Calculated properties

Q: What does r2SCAN+SOC give for electrons in ordered MgSe0.8S0.2 in Immm, #71?
A: The S (600 K, doping 1e+18 cm⁻³) is -531 uV/K, the S (600 K, doping 1e+19 cm⁻³) is -334 uV/K, the S (600 K, doping 1e+20 cm⁻³) is -151 uV/K and the S (600 K, doping 1e+21 cm⁻³) is -47 uV/K.

Task: estimate the DFT (r2SCAN) result for ZrCu4S4 in I-42m, #121.
Answer: softest optical mode frequency at q = 0 (negative if unstable) 59.21 1/cm, ε∞ (isotropic average) 8.101, static refractive index n(0) averaged over directions 2.846 and Δn (ne − no) -0.046

Q: What does hybrid DFT (HSE06) give for the (011) surface of SrS3 in Aea2 (ending in S over 2 S, from the bulk band edges)?
A: The surface EA is 2.82 eV.

Task: estimate the r2SCAN+rVV10 with HSE06 band edges result for V_Mg in ordered Mg0.5Zn0.5Se in P-4m2, #115 (remark: further charges may be stable).
Answer: (3+/2+) thermodynamic transition level above the valence band edge 0.02 eV, (3+/2+) thermodynamic transition level below the conduction band edge 2.92 eV, (-/2-) thermodynamic transition level above the valence band edge 1.52 eV and (-/2-) thermodynamic transition level below the conduction band edge 1.42 eV

Q: What does DFT (r2SCAN) give for the (001) surface of CuIn5Se4S4 in P-42m (remark: may be polar)?
A: The surface formation energy is 0.34 J/m2.

Task: estimate the DFT (r2SCAN) result for HoDy2Li3Se6 in C2/m, #12 (remark: 4f levels left out).
Answer: energy above the convex hull 0.0 meV/atom and D_calc 5.92 g cm⁻³

Q: What does DFT-PBEsol give for BaGa2 in Fd-3m?
A: The softest optical mode frequency at q = 0 (negative if unstable) is 65.08 1/cm, the electron-phonon coupling constant λ is 1.054 and the electronic MFP λe (T = 300 K) is 3.518 nm.

Q: What does DFT-PBEsol give for Sn3AsO4F3 in R3, #146?
A: The softest optical mode frequency at q = 0 (negative if unstable) is 59.96 1/cm, the ε∞ (isotropic average) is 3.824, the static refractive index n(0) averaged over directions is 1.956 and the Δn (ne − no) is 0.050.

Task: estimate the DFT-PBEsol result for wurtzite ZnTe in P63mc, #186 (+0.75% (10-10) biaxial strain) (remark: without LO-TO splitting).
Answer: highest phonon wavenumber at q = 0 (without LO–TO splitting) 181 1/cm
In experiments on unstrained ZnTe (zinc blende, F-43m), the highest zone-centre phonon is 177 cm⁻¹ (single crystal, 300 K, off-resonance Raman).

Q: What does r2SCAN+SOC give for electrons in CsLi2O3H3 in P21/m, #11?
A: The S (600 K, doping 1e+18 cm⁻³) is -498 uV/K, the S (600 K, doping 1e+19 cm⁻³) is -303 uV/K and the S (600 K, doping 1e+20 cm⁻³) is -128 uV/K.

Q: What does DFT (r2SCAN) give for HoH3 in P-3c1 (remark: has imaginary modes; without LO-TO splitting)?
A: The highest phonon wavenumber at q = 0 (without LO–TO splitting) is 1416 1/cm.

Task: estimate the mBEEF result for TaNbTiC3 in Imm2, #44.
Answer: average DOS within approximately ±0.2 eV of the Fermi level 0.299 states/eV per atom

Task: estimate the DFT (r2SCAN) result for Ga3AgZr2 in Cm, #8.
Answer: imaginary dielectric function ε2 (interband only) at 3 eV 16 and imaginary dielectric function ε2 (interband only) at 5 eV 13

Q: What does DFT (r2SCAN) give for Ca2PoF2 in I4/mmm, #139?
A: The density of states effective mass for electrons is 2.5 m_0, the effective density of states in the conduction band at 300 K is 9.8e+19 cm⁻³, the gap to the next-higher conduction band is 1.56 eV, the hole effective mass mp* is 0.44 m_0, the density of states effective mass of holes is 3.7 m_0 and the effective valence band density of states (300 K) is 1.8e+20 cm⁻³.

Q: What does r2SCAN+rVV10 give for Pm-3m KMgF3(110) on R3m BaTiO3(11-20)?
A: The work of separation W_sep is 2.21 J/m2, the minimum interfacial distance is 2.03 Å and the interface dipole potential is 0.299 eV.

Task: estimate the rev-vdW-DF2 result for AlPdZr in P63/mmc, #194.
Answer: average DOS within approximately ±0.2 eV of the Fermi level 0.486 states/eV per atom

Q: What does HISS+SOC give for TiTaZrSi6 in P2, #3?
A: The calculated band gap is 0.00 eV.

Task: estimate the PET-MAD-S 1.6 (machine-learned potential) result for Al5In2As5Sb2 in R3m, #160.
Answer: softest optical mode frequency at q = 0 (negative if unstable) 27.68 1/cm, lattice thermal conductivity at 300 K, averaged over x, y and z 16.26 W/mK, phonon thermal conductivity κph in the plane normal to c at 300 K 19.45 W/mK, c-axis lattice thermal conductivity at 300 K 9.894 W/mK and isotropic average of the lattice thermal conductivity tensor at 300 K in the absence of isotopic disorder 16.33 W/mK

Task: estimate the DFT (r2SCAN) result for Rh4CoCr3 in I4/mmm, #139.
Answer: average net Bader charge per Cr atom 0.85 e, average net Bader charge per Co atom 0.23 e and average net Bader charge per Rh atom -0.70 e

Task: estimate the hybrid DFT (HSE06) result for interstitial Mg (Mg_i) diffusion in GaAs (charge state +2).
Answer: energy barrier for migration in three dimensions 0.87 eV

Task: estimate the DFT (r2SCAN) result for Zn2Mg15Ba2 in R-3m, #166.
Answer: hyperbolic bandwidth 0.00 eV and mean imaginary part of the interband dielectric function from 800 to 2500 nm 54

Task: estimate the r2SCAN+rVV10 result for TiCuCsSe3 in P21/m, #11.
Answer: average volume per atom 25.4 Å³ per atom

Q: What does DFT (r2SCAN) give for AlInAu2Ca in P4/nmm, #129?
A: The color coordinate L* is 88, the a* coordinate in CIELAB color space is -4, the color parameter b* is 6 and the colour coordinate C* (CIELAB) is 7.

Q: What does DFT (r2SCAN) give for GaPd12La4 in Im-3m, #229?
A: The reflection dip wavelength λ_dip is 680 nm and the reflectance at the dip is 43 %.